Measured properties

Sr2CoH6O6 (P21/c, Z = 2, 298 K, diffraction) by measurement -> cell volume V 286.3 Å³, or 9.54 Å³ per atom